DFT results

(110) La8Zn surface in I4/mmm, No. 139, 15.1 Å film / HSEsol (remark: doubtful) / density of states within about 0.2 eV of the Fermi energy: 1.048 states/eV per atom
Zr10Ga3Bi3 in P-62m, No. 189 / r²SCAN / mean net atomic charge of Zr from Bader analysis: 1.00 e / mean net atomic charge of Ga from Bader analysis: -1.66 e / mean net atomic charge of Bi from Bader analysis: -1.66 e
(110) Sc4O5 surface in I4/m, No. 87, a half layer of O termination above Sc and O / r²SCAN / vertical relaxation of surface oxygen (negative towards the centre of the slab): -0.19 angstrom
CsRb2SbCl6 in R3, No. 146, 121Sb Mössbauer parameters / r2SCAN+rVV10 / isomer shift at Sb nuclei (InSb standard): -10.45 mm/s / Mössbauer quadrupole coupling of antimony: 0.76 mm/s / Vzz(Sb): -1.73 ×10²¹ V/m² / Sb quadrupolar asymmetry parameter ηQ: 0.00
Ti2Pb in Cmcm, No. 63 / r²SCAN / softest optical mode frequency at q = 0 (negative if unstable): 70.04 cm^-1
Mg3Rh3Zn2B in P-62m / r²SCAN / λ at the reflectance dip: 520 nm / reflectivity at the dip: 47 %
Ba6Sc2W3O18 in R-3m, No. 166, at 600 K / r²SCAN / κL: 2.0 W/(m K) / κL (isotopically pure): 2.0 W/(m K) / lattice thermal conductivity of a polycrystal with 100 nm grains: 1.8 W/(m K) / lattice thermal diffusivity: 0.72 mm²/s / constant-volume heat capacity: 2.76 MJ/(m³ K) / heat-capacity-weighted anharmonic phonon linewidth as a percentage of frequency: 5.0
rock-salt InN / r2SCAN+D3(BJ) / cell volume per atom: 12.5 Å^3/atom [measured: InN (P63mc): volume 15.39 Å³/atom (diffraction)]
BaAu2In2 in C2/m, No. 12 / r²SCAN / number of electrons in occupied 5p states per In atom: 2.4 / mean energy of the filled indium 5p states measured from the Fermi level: -2.71 eV
LaCu2Au4 in Pnma, No. 62 / r²SCAN / calculated density: 13.55 g/cm³ / energy above the convex hull of competing phases: 51 meV/atom / cohesive energy per atom: 4.06 eV per atom / electronic density of states at the Fermi level N(EF): 0.40 per eV per atom
SrCuAs in I41md / r²SCAN / cell volume per atom: 22.3 Å^3/atom
Co2PdSi2 in P3m1, No. 156 / PET-OMat-S (machine-learned potential) / softest optical mode frequency at q = 0 (negative if unstable): 85.05 cm^-1
SrFe3Ge2 in P63/mmc, No. 194 / r²SCAN / unscreened intraband plasma energy: 4.25 eV / lowest bare plasma energy over all polarisations: 1.48 eV / lowest plasmon excitation energy: 14.86 eV / plasmonic quality factor −ε1/ε2 at 633 nm: 0.35 / solar absorptance at zero transmittance: 46 % / daylight transmission at 10 nm thickness: 42 %
FrBaSbS4 in P21/m, No. 11 / r2SCAN+rVV10 / specific heat at constant volume at 298 K: 0.267 J/g·K
CoNi9Zn2 in P4/mmm, No. 123 / r²SCAN / ρλ product along the least favorable axis: 14.2 ×10⁻¹⁶ Ω m² / transport spin polarization: 56 %
Sr2NbN3 in C2/c, Li on Sr's site, site 8f at 0.24 0.2 0.86 / DD-RSH-CAM / triple donor level (3+/2+) above Ev: 0.25 eV / triple donor level (3+/2+) below Ec: 3.63 eV / acceptor ionization energy (0/1-): 0.95 eV / acceptor level (0/1-) below Ec: 2.93 eV
(100) BiAs3Se6 surface in P21/m, No. 11, 21.9 Å film / HISS / VBM depth below vacuum: 5.72 eV
NiCuSi glass (atomic ratio Ni:Cu:Si = 63:9:28) / r²SCAN (remark: a learned potential made the glass; some cells are partly ordered) / harmonic specific heat at 100 K: 0.242 J/g·K / harmonic specific heat at 150 K: 0.337 J/g·K / harmonic specific heat at 200 K: 0.390 J/g·K / harmonic specific heat at 250 K: 0.422 J/g·K / harmonic specific heat at 300 K: 0.441 J/g·K / harmonic specific heat at 400 K: 0.463 J/g·K
UPt3 in Pm-3m, No. 221 / r²SCAN / K0: 200 GPa [measured: UPt3 (P63/mmc): bulk modulus 209 GPa]
Ti3Sn in Pm-3m, -1.6% biaxial strain in the (001) plane / HSE12s / cell volume per atom: 17.7 Å^3/atom
Sr2RhF7 in P21/c, (001) surface, ending in Sr over F, F and F / r²SCAN / ESS − EV (filled surface states): 0.29 eV / empty surface state depth below EC: 0.30 eV / half the trace of the surface stress tensor (tensile positive): 0.2 N/m
Sr2Al2Te5 in P-3m1, on the lattice of Ca2Al2Te5 / r2SCAN+D3(BJ) / mean nearest-neighbor separation: 2.764 angstrom / average distance from the Sr site to its 6 nearest neighbors: 3.184 angstrom
Sc2Co3Ru in R-3m, No. 166, no spin / r²SCAN / K0: 183 GPa
Mg2Zn3SeS4 in I-4m2, No. 119, Li substituting for Zn, site 4e at 0 0 0.41, in the growth that favours it most / r2SCAN with HSE06 band edges / defect formation energy ΔHD,q (q = +1, EF = EV): 1.21 eV / defect formation energy ΔHD,q (q = 0, EF = EV): 1.26 eV / defect formation energy ΔHD,q (q = -1, EF = EV): 1.85 eV
(001) Fe3Ni8 surface in C2/m, No. 12, 8.6 Å film / HSE06 (remark: doubtful: the cells may be in different spin or electronic states, so their differences needn't come from the stated change) / density of states within about 0.2 eV of the Fermi energy: 0.213 states/eV per atom / spin polarization near the Fermi level: 3.74 % / maximum atom-resolved spin moment: 3.541 μ_B
film of cubic NbC(100) on cubic SrO(100) / r2SCAN+rVV10 / minimum distance across the interface d_min: 2.03 angstrom / interfacial dipole energy: 2.09 eV
BiZrTaO6 in P-31c, No. 163 / r2SCAN shifted to the HSE06 gap / refractive index perpendicular to the c axis at 589 nm: 2.32 / n (E ∥ c, λ = 589 nm): 2.25
MgFePd4Ga2 in P4/mmm, No. 123 / r²SCAN / shear modulus μ: 28.4 GPa / E-modulus: 80.3 GPa / Poisson's coefficient ν: 0.41 / calculated density: 9.22 g/cm³ / bulk modulus under hydrostatic loading: 149 GPa / universal anisotropic index: 12
ZnInGeAs3 in Cm, No. 8, Bi substituting for Zn, 1 in 6 / HSE06 (remark: doubtful: it includes the strain energy of another functional's geometry) / energy of substitution: 2.43 eV
Ra3NCl3 in C2/m / r2SCAN+rVV10 / Vzz(N): 1.51 ×10²¹ V/m² / N quadrupolar asymmetry parameter ηQ: 0.22 / magnitude of the N quadrupole coupling constant: 0.748 MHz / highest zero-field quadrupole resonance frequency of the N nuclei: 0.601 MHz
theta-Al2O3, Mg–vacancy complex (Mg_Al–V_O) / PBE0 / binding energy Eb (positive = bound) for (Mg_Al-V_O)^{•} formed from Mg_Al′ + V_O^{••}: 1.30 eV / binding energy Eb (positive = bound) for (Mg_Al-V_O)′ formed from Mg_Al′ + V_O^{×}: 0.39 eV
Ga2Te5 in P21/c, No. 14 / strained cells' stresses (r2SCAN+rVV10) / longitudinal elastic modulus (AMSET input): 39 GPa